Simulation summary

Crystal  Space group  System  Method  Result  observed
GaAuMg  P-62m, No. 189  -  DFT (r2SCAN)  atomic volume 17.7 Å³ per atom  volume 17.62 Å³/atom (296 K, diffraction)
TaP  I41md, No. 109  4 GPa  DFT-PBEsol  bulk modulus B_0 236 GPa  TaP (I41md) at ambient pressure: bulk modulus 225 GPa (synchrotron XRD in a diamond anvil cell)
KBaBi  P63/mmc  -  hybrid DFT (HSE06)  total magnetic moment per atom 0.00 μ_B/atom  -
NaAgSe  Pca21  -  r2SCAN, averaged at 300 K  avg. m_h* 0.80 mₑ  -
Pt2BaO4  P-1, No. 2  -  DFT (r2SCAN)  atomic volume 14.4 Å³ per atom  -
MgAuIn  F-43m  -  DFT (r2SCAN)  bulk modulus B_0 74 GPa  -
HfAgRbTe3  Cmcm, No. 63  -  hybrid DFT (HSE06)  computed band gap 0.37 eV  -
Ir2SrLi2O7  I4/mmm, No. 139  -  DFT (r2SCAN)  theoretical density 7.42 g/cm3; energy above the convex hull of competing phases 118 meV/atom; cohesive energy 4.78 eV per atom; D(E_F) 0.28 per eV per atom  -
Co4I3Br9  R32, No. 155  -  r2SCAN+rVV10  computed band gap 1.21 eV  -
IrSeI  C2/m  -  hybrid DFT (HSE06)  computed direct gap E_g^dir 1.71 eV  -
rock-salt MgO  -  -  DFT (r2SCAN)  largest principal effective mass of holes 2.25 mₑ; splitting between the top two valence bands at the VBM 0.00 eV; minimum CB to CB+1 separation ΔE_min around the CBM 5.00 eV; smallest separation ΔE_min to the next band for near-edge hole states 0.00 eV  -
RhAlPr2O6  R-3, No. 148  -  DFT (r2SCAN)  bulk modulus B_0 202 GPa  -